Calculated properties

## monoclinic O6 Pb1 V2 [No. 12]
r2SCAN+rVV10 results
pressure derivative of the highest mode frequency: 2.1 cm-1/GPa
Grüneisen parameter of the highest-frequency mode: 0.08
γ_min for phonon modes with ω ≥ 50 cm-1: -0.12
incompressibility: 36 GPa
measured: O6 Pb1 V2 (Pnma): bulk modulus = 86.1 GPa (synchrotron powder X-ray diffraction under pressure in neon)

## hexagonal Bi3 Ga1 Zr5 [No. 193]
r2SCAN meta-GGA results
minimum Zr–Ga interatomic distance: 2.76 Å
first-neighbor distance r(Zr–Zr): 2.97 Å
minimum Zr–Bi interatomic distance: 3.04 Å

## rhombohedral Ce3 Pu1 Rb4 S8 [No. 166]
r2SCAN+rVV10 results
Rb 4p electron count per atom (filled states): 6.0
mean energy of the filled rubidium 4p states measured from the valence band edge: -11.87 eV
Ce 5d electron count per atom (filled states): 1.7
Ce 4f electron count per atom (filled states): 1.2
mean energy of the filled cerium 4f states measured from the valence band edge: -0.33 eV
Pu 6d electron count per atom (filled states): 2.0

## MgZn7O8 [P3m1], temperature: 300, mass of: Mg, mass: 40.1
Boltzmann equation in r2SCAN, with Mg's mass set to 40.1 results
four-phonon scattering fraction for heat-carrying modes at 300 K from the Boltzmann transport equation with r2SCAN and an altered atomic mass for one element: 10.4 %
mean free path Λ_50 at which the normalized cumulative κ_lat reaches 0.5 (r²SCAN BTE, one element's mass modified, T = 300 K): 152.3 nm
κ_L along a at 300 K (BTE, r2SCAN, one element's mass modified): 30.85 W m⁻¹ K⁻¹
b-axis lattice thermal conductivity at 300 K (BTE, r2SCAN) with the atomic mass of one element changed: 30.85 W m⁻¹ K⁻¹
κ_L along c at 300 K (r2SCAN BTE, mass of one atomic species changed): 37.23 W m⁻¹ K⁻¹

## Li2Pt(IO3)6 [P3], N on O's site, site 3d at 0.53 0.39 0.32
HSE06 hybrid DFT results
remark: further charges may be stable
trap level E_t − E_v (-/0): 2.11 eV
trap depth E_c − E_t (-/0): 1.42 eV

## monoclinic Bi1 Ca2 O6 Sc1 [No. 14]
r2SCAN meta-GGA results
shear elastic modulus: 80 GPa
E: 204 GPa

## Ta6MnAl6 [R-3m]
r2SCAN meta-GGA results
elastic constant C11: 338 GPa
elastic constant C12: 88.9 GPa
elastic constant C13: 90.2 GPa
elastic constant C33: 340 GPa
elastic constant C44: 102 GPa
elastic constant C14: 0.5 GPa

## rhombohedral Al1 I6 K2 Tl1 [No. 146]
DFT (PBEsol) results
stiffness matrix element C33: 11.59 GPa
stiffness matrix element C44: 7.00 GPa
Poisson's ratio (Voigt–Reuss–Hill average): 0.354
v_L (polycrystal): 2.109 km s⁻¹
transverse sound velocity v_t of the polycrystalline aggregate: 1.004 km s⁻¹
Debye temperature Θ_D from the average sound velocity: 97.49 K

## orthorhombic Er1 La1 O3 [No. 62]
r2SCAN meta-GGA results
one-dimensional r.m.s. amplitude of vibration of lanthanum atoms at 298 K: 0.080 Å
one-dimensional r.m.s. amplitude of vibration of erbium atoms at 298 K: 0.064 Å
one-dimensional r.m.s. amplitude of vibration of oxygen atoms at 298 K: 0.098 Å

## LaYCu2 [Amm2]
r2SCAN meta-GGA results
R(450 nm): 45 %
R(550 nm): 52 %
R(633 nm): 61 %
R(650 nm): 62 %

## rhombohedral Mg3 O6 W1 [No. 148], Mg_i center, optimal growth conditions for forming the defect
r2SCAN with HSE06 band edges results
remark: further charges may be stable
charge-state +2 formation energy (E_F at the VB maximum): -4.74 eV
charge-state +1 formation energy (E_F at the VB maximum): -1.46 eV
charge-state 0 formation energy (E_F at the VB maximum): 3.33 eV

## Ag2ZrV5Te8 [P-1]
r2SCAN meta-GGA results
net magnetization: 0.0 μB/atom

## tetragonal Cu1 Ni1 Si2 Zr1 [No. 119]
HSE06 hybrid DFT results
average volume per atom: 14 A^3/atom

## monoclinic Hf2 N6 Nb1 Ti3 [No. 12]
isotropic Eliashberg theory in PBEsol results
superconducting T_c within the isotropic approximation to Eliashberg theory: 14.8 K

## CdC5ONH5Cl2 [C2/c], electrons
HSE06 + SOC results
maximum PF/τ at 300 K: 8.2 ×10¹⁰ W/(m K² s)
maximum PF/τ at 600 K: 11 ×10¹⁰ W/(m K² s)
maximum PF/τ at 900 K: 11 ×10¹⁰ W/(m K² s)

## orthorhombic Cd3 Mg2 S6 Zn1 [No. 21]
HSE06 hybrid DFT results
calculated electronic band gap: 3.0 eV

## cubic Cu1 Li2 Sb1 [No. 216]
HSE06 hybrid DFT results
calculated minimum direct band gap: 1.79 eV
density: 5.24 g/cm³

## platinum(111)/single-layer phosphorene
r2SCAN+rVV10 with HSE06 band edges results
remark: the sheet didn't stay whole; this method failed a lab check: a barrier's change between two contacts, against spectra
electron injection barrier: 0.388 eV
hole injection barrier: 1.13 eV

## tetragonal Ag1 Hg2 In1 S4 (101) surface [No. 121], terminated by half a plane of Ag, with S beneath, from the bulk band edges
HSE06 hybrid DFT results
surface IP: 6.3 eV

## molybdenite (MoS2) [No. 194], p-type transport
r2SCAN + SOC results
remark: The undoped crystal's own electrons and holes change the coefficient by 10 μV/K or more up to 10¹⁸ per cm³ at 900 K, and the second set's often at heavier doping and lower temperature too. Those values hang on the gap, and on giving electrons and holes the same relaxation time. r2SCAN usually makes a gap too narrow. HSE06 gives these bands a gap of 1.42 eV
absolute Seebeck coefficient S(T = 300 K) at doping level N = 1e+18 cm⁻³: 455 μV K⁻¹
absolute Seebeck coefficient S(T = 300 K) at doping level N = 1e+19 cm⁻³: 260 μV K⁻¹
absolute Seebeck coefficient S(T = 300 K) at doping level N = 1e+20 cm⁻³: 98 μV K⁻¹
absolute Seebeck coefficient S(T = 300 K) at doping level N = 1e+21 cm⁻³: 23 μV K⁻¹

## tetragonal Rh1 Y2 Zn1 [No. 123]
r2SCAN meta-GGA results
average volume per atom: 21 A^3/atom

## orthorhombic N6 W1 Zr3 [No. 36], temp. 300 K
r2SCAN meta-GGA results
median phonon mean free path for heat conduction: 45 nm
v_median of heat-carrying phonons: 3.2 km s⁻¹
median phonon lifetime (heat-carrying modes): 12 ps

## rhombohedral Al1 Na1 O6 Pb2 [No. 146]
r2SCAN meta-GGA results
minimum optical phonon frequency ω_min at the Γ point (imaginary modes negative): 125.0 cm-1

## monoclinic Cs2 Hg2 I6 Sr1 [No. 12]
r2SCAN+rVV10 results
first-neighbor distance r(Hg–Hg): 2.63 Å
minimum Hg–I interatomic distance: 2.87 Å
minimum Sr–I interatomic distance: 3.25 Å
minimum Cs–I interatomic distance: 3.84 Å

## ScI3 [R-3], Al on Sc's site, in the growth that favours it most
r2SCAN+rVV10 with HSE06 band edges results
charge-state +1 formation energy (E_F at the VB maximum): 0.30 eV
charge-state 0 formation energy (E_F at the VB maximum): 0.47 eV
charge-state -1 formation energy (E_F at the VB maximum): 3.14 eV
charge-state -2 formation energy (E_F at the VB maximum): 7.05 eV

## tetragonal Ga1 Ni4 Sc5 [No. 123]
r2SCAN meta-GGA results
plasma energy ħω_p: 5.2 eV
RMS Fermi speed: 0.52 ×10⁶ m/s
D(E_F) including both spins: 0.63 per eV per atom
electron–phonon coupling constant λ: 0.35
transport electron-phonon coupling constant: 0.40
λ_tr-weighted median phonon energy: 12 meV

## trigonal KNaTeO3·3H2O [No. 159], temp. 300 K
r2SCAN meta-GGA results
a-axis phonon thermal conductivity κ_ph: 1.4 W m⁻¹ K⁻¹
LTC along the b-axis: 1.4 W m⁻¹ K⁻¹
lattice part of the thermal conductivity along c: 1.4 W m⁻¹ K⁻¹

## CdI2-type HfS2, Mo_Hf center
r2SCAN+rVV10 with HSE06 band edges results
remark: further charges may be stable
ZPL for capture of a valence-band hole (initial charge state -1): 1.29 eV
reorganisation energy λ for hole capture by a centre of charge -1: 0.30 eV
mean phonon energy of the q → q + 1 hole-capture transition with q = -1: 32 meV
HR factor S, lower limit (h⁺ capture, charge state -1): 9.5
classical NMP hole-capture barrier (initial charge state -1): 0.80 eV
emission peak energy for radiative hole capture in charge state -1: 0.99 eV

## cubic Mn1 S8 Zr4 [No. 216]
r2SCAN meta-GGA results
remark: metallic, and in good metals electrons carry most of the heat
bulk modulus divided by modulus of rigidity: 2.62
longitudinal sound velocity v_L: 4.85 km s⁻¹
shear sound velocity: 2.44 km s⁻¹
Debye velocity: 2.74 km s⁻¹
Θ_D: 288 K
κ_min: 0.68 W m⁻¹ K⁻¹

## triclinic Li6 O7 Pb2 [No. 2]
r2SCAN meta-GGA results
calculated electronic band gap: 1.9 eV

## monoclinic Ac3 O3 Tl1 [No. 12]
r2SCAN+rVV10 results
DOS at E_F: 0.23 per eV per atom

## monoclinic F2 Ni1 S6 [No. 12], Pd_Ni center, 1-in-4 replacement
rVV10 results
remark: not the ground state; doubtful: the moment doesn't fit the electron count, so bands are partly filled on this k-mesh
cell spin magnetic moment: 6.793 Bohr magnetons
maximum spin magnetic moment on a single atom: 1.546 Bohr magnetons